Task: estimate the r2SCAN meta-GGA result for Ti2O(PO4)2·2H2O [P-1].
Answer: Pugh ratio (K/G) 1.80, P-wave velocity VP 5.77 km/s, shear wave velocity 3.26 km/s, vm 3.63 km/s, Debye temperature 484 K and lower limit of lattice thermal conductivity 1.4 W m-1 K-1

Task: estimate the r2SCAN meta-GGA result for monoclinic Mn4 Mo1 V1 [C2].
Answer: vanadium 3d occupation number per atom 3.9, centroid of the occupied V 3d PDOS (EF = 0) -1.54 eV, molybdenum 4d occupation number per atom 5.5, centroid of the occupied Mo 4d PDOS (EF = 0) -2.05 eV, manganese 3d occupation number per atom 5.7 and centroid of the occupied Mn 3d PDOS (EF = 0) -2.88 eV

Task: estimate the r2SCAN meta-GGA result for a neutral Nb vacancy in TaNbN2 [P-3m1] (36-atom cell).
Answer: average outward movement of the atoms coordinating the defect site 0.057 Å and max. displacement of host atoms 0.155 Å

Task: estimate the r2SCAN+rVV10 result for triclinic C6H3B3F9K3 [P-1].
Answer: volume 13 Å3/atom
Experimentally, it has a volume of 13.35 Å³/atom (173 K, diffraction).

Q: What does r2SCAN with HSE06 band edges give for W on Si's site in 4H-SiC [P63mc] (site 2a at 0 0 0)?
A: The emission linewidth at room temperature for hole capture by the 0 charge state is 0.43 eV.

Task: estimate the r2SCAN+rVV10 result for Cs2PtCl4 [P4/mmm].
Answer: Pugh ratio (K/G) 1.71, P-wave velocity VP 2.41 km/s, shear wave velocity 1.38 km/s, vm 1.53 km/s, Debye temperature 139 K and lower limit of lattice thermal conductivity 0.27 W m-1 K-1

Q: What does r2SCAN+D3(BJ) give for orthorhombic ordered Ga0.75Al0.25P0.25As0.75 [Pmm2]?
A: The average high-frequency dielectric constant is 10.12 and the polarization-averaged long-wavelength refractive index is 3.181.

Task: estimate the r2SCAN meta-GGA result for tetragonal Ca1 Hf1 Ni2 [P4/mmm].
Answer: magnitude of e²qQ/h at the Hf site 1485 MHz, highest NQR transition frequency for Hf 318 MHz, EFG Vzz (Ni) -4.05 ×10²¹ V/m², nickel electric field gradient (EFG) asymmetry parameter 0.00, magnitude of e²qQ/h at the Ni site 15.9 MHz and highest NQR transition frequency for Ni 7.93 MHz

Q: What does r2SCAN+rVV10 shifted to the HSE06 gap give for RbPbPS4 [Pnma]?
A: The photon energy at which the direct absorption coefficient reaches 1 μm⁻¹ is 3.43 eV, the calculated absorption edge offset above Eg is 0.19 eV, the photon energy at which the direct absorption coefficient reaches 10 μm⁻¹ is 3.85 eV, the direct absorption coefficient at 589 nm is 0.00 per μm and the limiting efficiency of a 0.5-micrometre-thick solar cell based on the direct absorption spectrum is 1.5 %.

Q: What does r2SCAN meta-GGA give for orthorhombic Al2 La3 Zn9 [Immm]?
A: The maximum ρλ over the transport axes is 35.8 ×10⁻¹⁶ Ω m².

Q: What does r2SCAN meta-GGA give for NaSrCmWO6 [F-43m]?
A: The Cm spin moment magnitude (with SOC) is 6.61 μ_B.

Q: What does r2SCAN meta-GGA give for a (101)-oriented tetragonal Au1 Ti1 surface [P4/mmm] (terminated by Au1 Ti1 over Au1 Ti1)?
A: The tensile surface stress τ averaged over in-plane directions is 1.7 N/m.

Q: What does r2SCAN meta-GGA give for monoclinic Ba2 F8 Zn1 [C2/m]?
A: The barium 5p occupation number per atom is 5.9, the centre of gravity of the occupied Ba 5p states with respect to the top of the valence band is -8.44 eV, the zinc 3d occupation number per atom is 9.7, the centre of gravity of the occupied Zn 3d states with respect to the top of the valence band is -4.73 eV, the fluorine 2p occupation number per atom is 5.6 and the centre of gravity of the occupied F 2p states with respect to the top of the valence band is -1.46 eV.

Task: estimate the r2SCAN+rVV10 result for monoclinic K2MoO2S2 (potassium dithiomolybdate) [C2/c] (temperature: 300 K).
Answer: 50% thermal conductivity accumulation frequency 41 1/cm and 90% thermal conductivity accumulation frequency 110 1/cm

Task: estimate the r2SCAN meta-GGA result for a (112)-oriented tetragonal Ba2 F1 Ge1 O4 Rb1 surface [I4/mcm].
Answer: surface energy γ 0.7 J/m2

Task: estimate the MACE-MPA-0 (machine-learned potential) result for tetragonal Al1 Br1 O4 Sb2 [P4/mmm].
Answer: lowest zone-center optical phonon frequency (negative if imaginary) -117.4 1/cm

Task: estimate the AMSET without the carriers' screening of phonons (r2SCAN's bands fitted to HSE06's, with spin-orbit coupling) result for CuP2 [P21/c] (temperature: 600, bands: hse06, carriers: holes, doping: 19).
Answer: p-type carrier mobility at 600 K computed with AMSET 296 cm2/V·s, hole mobility μh at 600 K along the second-highest-mobility axis (AMSET) 350 cm2/V·s, polar optical phonon (POP) fraction of intrinsic hole scattering at 600 K 55 %, Fröhlich scattering rate for holes in the pristine material at 600 K 6.0 per ps, AMSET-calculated mobility at 600 K for a hole concentration of 10¹⁹ cm⁻³ 143 cm2/V·s and AMSET electrical conductivity at 600 K for a hole concentration of 10¹⁹ cm⁻³ 229 S/cm

Q: What does HSE06+SOC give for Bi2GeSe4 [R-3m]?
A: The minimum electron effective mass m*e,min over all directions is 0.12 m_0, the largest principal electron effective mass is 0.54 m_0, the electron density-of-states effective mass is 0.17 m_0, the effective conduction band density of states (300 K) is 1.7e+18 cm^-3, the effective mass (holes) is 0.24 m_0 and the smallest principal hole effective mass is 0.18 m_0.

Q: What does r2SCAN+U give for tetragonal ordered Ba0.5Sr0.5CuO2 [P4/mmm]?
A: The magnitude of e²qQ/h at the Sr site is 42.9 MHz, the highest NQR transition frequency for Sr is 7.16 MHz, the EFG Vzz (Cu) is -2.90 ×10²¹ V/m², the copper electric field gradient (EFG) asymmetry parameter is 0.00, the magnitude of e²qQ/h at the Cu site is 15.4 MHz and the highest NQR transition frequency for Cu is 7.71 MHz.

Task: estimate the r2SCAN meta-GGA result for tetragonal Al4 Au3 Cu1 Y2 [P-4m2].
Answer: incompressibility 111 GPa

Task: estimate the HSE06 hybrid DFT result for orthorhombic Co1 O5 Rh1 Sr2 [Cmc21].
Answer: calculated band gap Eg 2.2 eV

Task: estimate the revPBE+D3 result for perovskite KZnF3 [Pm-3m].
Answer: stiffness matrix element C33 115 GPa, stiffness matrix element C44 32.6 GPa and stiffness matrix element C66 32.6 GPa
As measured, it has a C44 of 38.1 GPa.

Task: estimate the r2SCAN+rVV10 result for Ca2ZrSe4 [Pbam].
Answer: one-dimensional rms displacement of Ca atoms at 298 K 0.122 Å, one-dimensional rms displacement of Zr atoms at 298 K 0.123 Å and one-dimensional rms displacement of Se atoms at 298 K 0.098 Å

Task: estimate the r2SCAN meta-GGA result for Sr2Ag3Al4Sn [P-4m2].
Answer: shortest Ag–Al bond length 2.58 Å, shortest Al–Sn bond length 2.77 Å and shortest Sr–Al bond length 3.40 Å

Task: estimate the r2SCAN meta-GGA result for triclinic Al2 Ca5 O14 Si3 [P1].
Answer: incompressibility 70 GPa

Q: What does r2SCAN+rVV10 with HSE06 band edges give for the tetragonal AlInAs2 (001) [zincblende (100)]/cubic Si (100) heterojunction?
A: The valence band lineup (film measured from the substrate) is -0.56 eV and the conduction band lineup (film measured from the substrate) is -0.27 eV.

Q: What does HSE06 hybrid DFT give for the Vac_Mo–W_Mo pair in molybdenite (molybdenum disulfide) [P63/mmc] (remark: W_Mo–v_Mo(-3) may not be converged; shallow levels aren't counted)?
A: The lowest stable q is -3 e.

Task: estimate the r2SCAN+rVV10 result for K2CdSeS [P21/m].
Answer: electron effective mass along the b axis 0.20 m_0, electron eff. mass (8° off the (100) normal) 0.33 m_0 and electron mass 8° off the c-axis 0.42 m_0

Task: estimate the r2SCAN+rVV10 result for monoclinic C12H8N6O2S [C2/c].
Answer: enthalpy of formation 0.0 eV/atom

Q: What does GGA-PBEsol give for cubic Pt7 Zn1 [Fm-3m]?
A: The lowest zone-center optical phonon frequency (negative if imaginary) is 74.90 1/cm, the λe-ph is 0.405 and the electronic mean free path at room temperature is 6.733 nm.

Q: What does r2SCAN meta-GGA give for the (01-15) surface of delafossite AgAlO2 [R-3m] (ending in half a plane of Ag over O)?
A: The outward relaxation of surface Ag atoms relative to the slab center is -0.15 Å.

Q: What does HSE06 hybrid DFT give for orthorhombic Np1 Rb1 S3 Zn1 [Cmcm]?
A: The calculated band gap Eg is 2.3 eV.